Calculations on Ca3Ce2UAs6 (C2/m) with r2SCAN+rVV10 yield a shortest U–As bond length of 2.83 angstrom, a shortest Ce–As bond length of 2.95 angstrom and a shortest Ca–As bond length of 3.00 angstrom. With r²SCAN, we obtain for Sc2SbSe (R-3m) a main component V_zz of the EFG tensor at Sc of 0.07 ×10²¹ V/m², an EFG asymmetry (Sc) of 0.00, a Sc quadrupolar coupling constant C_Q (absolute value) of 0.353 MHz, a highest Sc NQR frequency of 0.076 MHz, a main component V_zz of the EFG tensor at Sb of -0.50 ×10²¹ V/m² and an EFG asymmetry (Sb) of 0.00. Calculations on MnBrCl (C2/m) with r2SCAN+U+rVV10 yield a Mn 3d electron count per atom (filled states) of 5.2, a VBM-referenced center of mass of the occupied Mn 3d partial DOS of -3.07 eV, a Br 4p electron count per atom (filled states) of 5.6, a VBM-referenced center of mass of the occupied Br 4p partial DOS of -2.09 eV, a Cl 3p electron count per atom (filled states) of 5.6 and a VBM-referenced center of mass of the occupied Cl 3p partial DOS of -2.82 eV. With PET-MAD-S 1.6 (machine-learned potential), we obtain for LaPtInGa2 (P4/nmm) a volume of 21.5 Å³/atom. With r²SCAN, we obtain for strontium orthogermanate (Sr2GeO4) (P21/c) a Fröhlich α (electrons) of 2.47, a polaron binding energy for electrons of 129 meV, a polaron effective mass m*_p (electron) of 0.67 m_0 and an average longitudinal optical (LO) phonon energy of 50 meV. Calculations on the SiS2 (100)/Ge2Sb2Te5 (0001) heterojunction with r2SCAN+rVV10 with HSE06 band edges yield a valence band lineup (film measured from the substrate) of -2.30 eV and a conduction band lineup (film measured from the substrate) of 1.24 eV. Calculations on RbNdW2O8 (C2/c) (calculated at 300 K) with r²SCAN yield an a-axis lattice thermal conductivity of a single 100 nm grain of 2.2 W/(m·K), a b-axis lattice thermal conductivity of a single 100 nm grain of 1.8 W/(m·K) and an intragrain lattice thermal conductivity along c for a grain size of 100 nm of 2.7 W/(m·K). With r²SCAN, we obtain for HfVN (P4/nmm) a theoretical energy gap including spin-orbit interaction of 0.00 eV. With r²SCAN, we obtain for bismuth tantalate (BiTaO4) (I41/a) a volume of 13.4 Å³/atom. In experiments on BiTaO4 (Pnna), the volume is 13.72 Å³/atom (diffraction). With HSE06 with spin–orbit coupling, we obtain for electrons in RbAl(SO4)2 (P-3m1) a (PF/τ)_max (300 K) of 3.0 ×10¹⁰ W/(m K² s), a (PF/τ)_max (600 K) of 8.4 ×10¹⁰ W/(m K² s) and a (PF/τ)_max (900 K) of 15 ×10¹⁰ W/(m K² s). Calculations on the Ag (100)/SrHBr (001) interface with r2SCAN+rVV10 (remark: this method failed a lab check: work of separation) yield an ideal work of separation of 0.387 J/m². Calculations on Tl4Nd3BiS8 (R-3m) with r2SCAN+rVV10 yield a shortest Bi–S bond length of 2.84 angstrom, a shortest Nd–S bond length of 2.84 angstrom and a shortest Tl–S bond length of 3.22 angstrom. Calculations on Y8GeSe4S3 (R-3m) with r²SCAN (remark: metallic, and in good metals electrons carry most of the heat) yield a B/G ratio of 1.65, a compressional wave velocity of 5.34 km s⁻¹, a speed of sound (transverse waves) of 3.09 km s⁻¹, an average speed of sound of 3.43 km s⁻¹, a Debye temperature (Θ_D) of 358 K and a minimum lattice thermal conductivity κ_min of 0.79 W/(m·K). With r2SCAN and r2SCAN+rVV10, we obtain for KInBr3 (P-3) a static dielectric constant κ of 7.2. Calculations on the Mössbauer hyperfine parameters of 99Ru in Y5RuAg4 (P4/mmm) with r²SCAN yield a Ru isomer shift relative to Ru metal of -0.15 mm/s, a nuclear quadrupole coupling constant of ruthenium of 0.11 mm/s, a main component V_zz of the EFG tensor at Ru of 1.40 ×10²¹ V/m² and an EFG asymmetry (Ru) of 0.00. With r2SCAN+rVV10, we obtain for SnNbF7 (P21/m) a shortest Nb–F bond length of 1.87 angstrom and a shortest Sn–F bond length of 2.19 angstrom. Calculations on Ti12CoIn3 (P4/mmm) with r²SCAN yield a μ_0M_s of 0.63 T and a spin polarization at E_F of 12 %. Calculations on NiRh3Ir12 (P4/mmm) with r²SCAN yield a bulk resistivity times mean free path along the axis where the product is largest of 7.34 ×10⁻¹⁶ Ω m² and a transport spin polarization of -21 %. Calculations on electrons in K5La4Si4O16F (I-4) with r2SCAN with spin–orbit coupling (remark: The electrons are so heavy that they may hop rather than move in bands, which the calculation assumes) yield an absolute Seebeck coefficient S(T = 600 K) at doping level N = 1e+18 cm⁻³ of -860 uV/K, an absolute Seebeck coefficient S(T = 600 K) at doping level N = 1e+19 cm⁻³ of -662 uV/K, an absolute Seebeck coefficient S(T = 600 K) at doping level N = 1e+20 cm⁻³ of -463 uV/K and an absolute Seebeck coefficient S(T = 600 K) at doping level N = 1e+21 cm⁻³ of -264 uV/K. Calculations on hole carriers in La3Ga5SnO14 (P321) with HSE06 with spin–orbit coupling yield an absolute Seebeck coefficient S(T = 900 K) at doping level N = 1e+18 cm⁻³ of 843 uV/K, an absolute Seebeck coefficient S(T = 900 K) at doping level N = 1e+19 cm⁻³ of 645 uV/K, an absolute Seebeck coefficient S(T = 900 K) at doping level N = 1e+20 cm⁻³ of 447 uV/K and an absolute Seebeck coefficient S(T = 900 K) at doping level N = 1e+21 cm⁻³ of 249 uV/K. With PBEsol+DMFT, we obtain for Ta6WMo (Fmmm) a largest persistent d-electron local moment in the paramagnet of 0.104 Bohr magnetons, a max. instantaneous d moment of 1.722 Bohr magnetons and a QP mass enhancement of 1.015. Calculations on a Ni-for-Pb substitution (NiPb) in Pb2B2O5 (P1) (1a (0.75, 0.49, 0.17)) with HSE06 (remark: further charges may be stable) yield an E(+2/0) - E_VBM of 0.12 eV, an E_CBM - E(+2/0) of 3.64 eV, an E(0/-1) - E_VBM of 3.24 eV and an E_CBM - E(0/-1) of 0.53 eV. Calculations on YMoN3 (P21/m) with AM05 yield a m_e* of 0.76 m_0. Calculations on SnBiTe3 (P21/m) with rSCAN (remark: doubtful: it includes the strain energy of another functional's geometry) yield a formation enthalpy of -0.22 eV/atom. Calculations on CsCl-type lithium auride (Pm-3m) (1/1 superlattice) with AM05 yield an average DOS within approximately ±0.4 eV of the Fermi level of 0.243 states/eV per atom. Calculations on KNa2LaI6 (R3) (+1.5% biaxial strain in the (0001) plane) with PBEsol yield a lowest q = 0 optical phonon frequency ν_opt (minus sign if imaginary) of 27.83 cm⁻¹, an average high-frequency dielectric constant of 3.515, a long-wavelength refractive index n_∞ averaged over polarisation directions of 1.875 and a n_e − n_o of 0.008. With r²SCAN, we obtain for Ca2Ag3InAl4 (P-4m2) an unscreened free-carrier plasma energy ħω_p of 5.75 eV, a minimum unscreened plasma energy over polarizations of 5.15 eV, a lowest plasmon energy of 11.83 eV, a −ε′/ε″ (633 nm) of 0.28, a percentage of solar radiation absorbed by an opaque slab of 33 % and a luminous transmittance of a 10 nm thick film of 31 %. With r²SCAN, we obtain for marcasite-type ruthenium diarsenide (Pnnm) an elastic stiffness constant C44 of 78.5 GPa, an elastic stiffness constant C55 of 148 GPa and an elastic stiffness constant C66 of 149 GPa. Calculations on Co4MnS8 (C2/m) (calculated at 600 K) with r²SCAN yield a median group velocity of heat-carrying phonons along the direction of lowest thermal conductivity of 1.6 km s⁻¹ and a median lifetime of heat-carrying phonons along the direction of lowest thermal conductivity of 8.5 ps. Calculations on MgIn4Sn (P-6m2) with r²SCAN yield an unscreened free-carrier plasma energy ħω_p of 8.56 eV, a lowest plasmon energy of 11.49 eV, a −ε′/ε″ (633 nm) of 2.8, a percentage of solar radiation absorbed by an opaque slab of 9 %, a luminous transmittance of a 10 nm thick film of 14 % and a hyperbolic bandwidth of 0.00 eV. Calculations on Y4AuTe3 (Cmmm) with r2SCAN+rVV10 yield a Te 5p electron count per atom (filled states) of 4.6 and a band center ε_5p − E_F of occupied Te states of -4.07 eV. Calculations on Li2GaAlSe2S2 (C2) (on the lattice of Li2InAlSe2S2) with MACE-MPA-0 (machine-learned potential) yield a lowest q = 0 optical phonon frequency ν_opt (minus sign if imaginary) of 91.38 cm⁻¹.